First-principles data

N-type conduction in Ca2NI (space group P6_3/mmc) was studied in r2SCAN+SOC, where its thermoelectric power at room temperature and a carrier density of 1e+18 cm⁻³ equals -560 μV K⁻¹, its thermoelectric power at room temperature and a carrier density of 1e+19 cm⁻³ equals -363 μV K⁻¹, its thermoelectric power at room temperature and a carrier density of 1e+20 cm⁻³ equals -177 μV K⁻¹ and its thermoelectric power at room temperature and a carrier density of 1e+21 cm⁻³ equals -51 μV K⁻¹. La2Au3ZnGa4 (space group P-4m2) was studied in DFT (r2SCAN), where its resistivity–mean free path product along the worst axis equals 21.3 ×10⁻¹⁶ Ω m². AcMoO4Br (space group C2/m) was studied in DFT (r2SCAN), where its O 2p electron count per atom (filled states) equals 4.7, its centre of gravity of the occupied O 2p states with respect to the top of the valence band equals -3.37 eV, its Br 4p electron count per atom (filled states) equals 5.4 and its centre of gravity of the occupied Br 4p states with respect to the top of the valence band equals -0.99 eV. Within r2SCAN+U, LiMn2(PO4)2·2H2O (space group P1) is found to have a formation energy of -2.02 eV/atom. MnCr3(PO4)6 (space group P1) was studied in r2SCAN+U, where its magnetic moment at the Mn site equals 2.61 Bohr magnetons. Within DFT (r2SCAN), LaNi9Si3 (space group C2/m) is found to have a ⟨q_Bader⟩(La) of 1.45 e, a ⟨q_Bader⟩(Ni) of -0.23 e and a ⟨q_Bader⟩(Si) of 0.19 e. Within r2SCAN+rVV10, RbGaAl2Cl8 (space group R-3) is found to have an effective mass of holes in the a–b plane of 4.6 m_e. K3GaO3 (space group C2/m) was studied in r2SCAN shifted to the HSE06 gap, where its long-wavelength refractive index equals 1.66, its electronic contribution to the dielectric constant equals 2.74, its index of refraction n for 589 nm light equals 1.68, its birefringence Δn at long wavelengths equals 0.040, its 589 nm birefringence equals 0.043 and its V_d equals 35. La2Pt4Sn3Bi (space group P-4m2) was studied in DFT (r2SCAN), where its resistivity–mean free path product along the worst axis equals 24.1 ×10⁻¹⁶ Ω m². Within hybrid DFT (HSE06), an iron dopant on a gallium site paired with the hydrogen interstitial in monoclinic Ga2O3 is found to have a total magnetisation (charge state +2) of 4 Bohr magnetons, a total magnetisation (charge state +1) of 5 Bohr magnetons and a total magnetisation (charge state 0) of 4 Bohr magnetons. La5Sn (space group Cmmm) was studied in DFT (r2SCAN), where its slope of ln(magnetic moment) vs. ln(volume) equals 16.7 and its K equals 32.4 GPa. amorphous SiO2/largely crystalline HfO2 with an oxide layer of 75% Gd and 25% Li was studied in DFT (r2SCAN) (remark: a learned potential made the glass), where its threshold-voltage change (ΔV_TH) equals -0.629 V, its additional thickness equals 2.178 Å and its excess energy per cation over the crystalline oxide equals -0.267 eV. Within r2SCAN+U, Na2CuF4 (space group P2_1/c) is found to have a V_zz at the Na nucleus of -0.72 ×10²¹ V/m², a η_Q(Na) of 0.27, a magnitude of the Na quadrupole coupling constant of 1.82 MHz, a highest zero-field quadrupole resonance frequency of the Na nuclei of 0.921 MHz, a V_zz at the Cu nucleus of -21.5 ×10²¹ V/m² and a η_Q(Cu) of 0.15. Within r2SCAN+U, the (001) surface of Fe10O11 (space group P-1) (ending in O over Fe, O and Fe and, on the other side, ending in O over Fe, O, Fe, O, Fe and O) is found to have a surface energy γ̄ (mean of top and bottom surfaces) of 0.94 J m⁻², an energy of the lowest unoccupied surface state below the CBM of 0.33 eV and an average isotropic surface stress (positive = tensile) of 0.8 N/m. Within r2SCAN+rVV10, BaSrMgTe3 (space group Pnma) is found to have an electron effective mass of 0.41 m_e. L12 Ni3Fe (uniaxial strain ∥ [110]: -1%) was studied in DFT (r2SCAN), where its cell volume per atom equals 10.8 Å3/atom. Experimentally, unstrained Ni3Fe (Pm-3m) has a volume of 11.14 Å³/atom (diffraction). Within DFT (r2SCAN), chalcopyrite ZnSiN2 is found to have a maximum thickness-shear-mode (TSM) coupling coefficient k² of 1.3 %, a max. e31,f (clamped film) of 0.44 C m⁻² and a maximum harvesting FOM (e_31,f)²/(ε_0ε_r) of 2.4 GPa. Within r2SCAN+rVV10, Ba4Pt2CuZn (space group P-6m2) is found to have a Bader volume averaged over Ba sites of 46.4 Å3, a Bader volume averaged over Pt sites of 32.6 Å3, a Bader volume averaged over Cu sites of 20.1 Å3 and a Bader volume averaged over Zn sites of 20.8 Å3. Rb2AlGaSiGe (space group Cm) was studied in r2SCANh, where its formation energy referenced to the P-6m2 phases of Rb2Ga2SiGe and Rb2Al2SiGe equals 2.400 meV per atom. Within r2SCAN+U, AgMnIrCl6 (space group P-31c) is found to have a V_zz at the Ag nucleus of -2.03 ×10²¹ V/m², a η_Q(Ag) of 0.00, a V_zz at the Mn nucleus of 1.08 ×10²¹ V/m², a η_Q(Mn) of 0.00, a magnitude of the Mn quadrupole coupling constant of 8.60 MHz and a highest zero-field quadrupole resonance frequency of the Mn nuclei of 2.58 MHz. Within DFT (r2SCAN), the Ti 2p core level of Pb2ZrTiO6 (space group I4mm) (reference: titanium, in space group 194) is found to have a core-level binding energy referenced to the VBM of 455.63 eV, a core-level binding energy shift of 1.83 eV, an initial-state component of the XPS chemical shift of 0.10 eV and a screening correction to the initial-state core-level shift of 1.73 eV. Cs2PaCl6 (space group P-3m1) was studied in r2SCAN+rVV10, where its magnetic moment at the Pa site equals 0.92 Bohr magnetons. Within DFT (r2SCAN), IrAu2Sn4 (space group C2/m) is found to have a real permittivity ε′ at 633 nm of -3.5 and an imaginary permittivity ε″ at 633 nm of 22. ScHf2Sb (space group I-4) was studied in HSE06, intrinsic part, bands filled at 300 K, where its spin Hall conductivity σ_SH from the HSE06 hybrid functional equals -240 ħ/e S/cm and its unconventional spin Hall conductivity (HSE06, spin polarisation along the spin flow) equals 180 ħ/e S/cm. Within DFT (r2SCAN), barylite-1O (BaBe2Si2O7) (remark: signs depend on the cell's orientation) is found to have a linear electro-optic coefficient r23 of 0.86 pm/V, a linear electro-optic coefficient r42 of 0.76 pm/V, a linear electro-optic coefficient r13 of 0.59 pm/V, a linear electro-optic coefficient r33 of -0.30 pm/V and a linear electro-optic coefficient r51 of 0.21 pm/V. Within r2SCAN with HSE06 band edges, a tin vacancy defect in Be2SnSiAs4 (space group I-4) (at the defect's most favorable μ limit) (remark: further charges may be stable) is found to have a formation energy E_f of the defect with charge +2 for a Fermi level at the top of the valence band of 2.03 eV, a formation energy E_f of the defect with charge +1 for a Fermi level at the top of the valence band of 2.01 eV, a formation energy E_f of the defect with charge 0 for a Fermi level at the top of the valence band of 2.49 eV, a formation energy E_f of the defect with charge -1 for a Fermi level at the top of the valence band of 3.73 eV, a formation energy E_f of the defect with charge -2 for a Fermi level at the top of the valence band of 4.67 eV and a formation energy E_f of the defect with charge -3 for a Fermi level at the top of the valence band of 5.95 eV. Within hybrid DFT (HSE06), Ag2ZnSiS4 (space group Pc) ((010)-plane biaxial strain: -1.5%) is found to have a cell volume per atom of 20.9 Å3/atom. Kr (space group Fm-3m) (+3% equibiaxial strain in (111), other strain components zero) was studied in SCAN, where its electron effective mass equals 0.54 m_e. In experiments on unstrained Kr (solid, Fm-3m), the electron mass is 0.5 m_e (from Wannier series of methyl iodide impurity, impurity absorption spectra). RhPt4Ag3 (space group P3m1) was studied in MACE-MPA-0 (machine-learned potential), where its lowest zone-center optical phonon frequency (negative if imaginary) equals 17.41 cm^-1. Within SOGGA, Al5P2As2Sb (space group I-4m2) is found to have a cell volume per atom of 22.9 Å3/atom. Within hybrid DFT (HSE06), KLiSeO4 (space group Imm2) (Imm2 order) (remark: doubtful: it includes the strain energy of another functional's geometry) is found to have an energy relative to the F-43m ordering of 278.9 meV per atom. RbSbSeO6 (space group P312) was studied in DFT (r2SCAN), where its ⟨q_Bader⟩(Rb) equals 0.91 e, its ⟨q_Bader⟩(Sb) equals 3.03 e, its ⟨q_Bader⟩(Se) equals 2.86 e and its ⟨q_Bader⟩(O) equals -1.13 e.